formula  symmetry  case  functional  volume [Å³ per atom]  experimental value
NaAlS₂  R3̄m  -  r²SCAN  17.8  -
AgAlTe₂  I4̄2d  -0.8% uniaxial strain parallel to [110]  PET-OMAD-S (machine-learned potential)  29.9  unstrained AgAlTe2 (I-42d): volume 29.31 Å³/atom (diffraction)
Cu3MnTe4  P-43m  -  r²SCAN  24.9  -
La2Cu4AuSn3  P-4m2  -  r²SCAN  20.9  -
Ag₃ZrNbS₅  P3  -  r2SCAN+rVV10  20.1  -
P  P2/m  -  r2SCAN+D4  20.1  P (Cmce): volume 19.03 Å³/atom (293 K, diffraction)
Hf2AlN MAX phase  P63/mmc  -  PET-OMat-S (machine-learned potential)  15.8  -
La₃YS₆  P3m1  -1% isotropic strain within the (112̄0) plane  r²SCAN  25.8  -
FeTaO4  C2/m  -  r2SCAN+U  12.8  -
HfTi2Ga4  Immm  at 16 GPa  HISS  14.7  -
La₂ScCu₃Ge₄  P4̄m2  -  r²SCAN  19.5  -
Heusler Ni₂HfAl  -  -  r²SCAN  13.7  -
Mg₂Al₃GaO₈  R3̄m  -  GGA-PBEsol  9.7  -
Ruddlesden-Popper Ba₂PbO₄  -  -  r2SCAN0  17.3  volume 17.44 Å³/atom (diffraction)
Al4InP2Sb3  Imm2  +0.75% uniaxial strain along [001]  r²SCAN  26.6  -
Ta6NbW  Cmmm  -  r²SCAN  17.7  -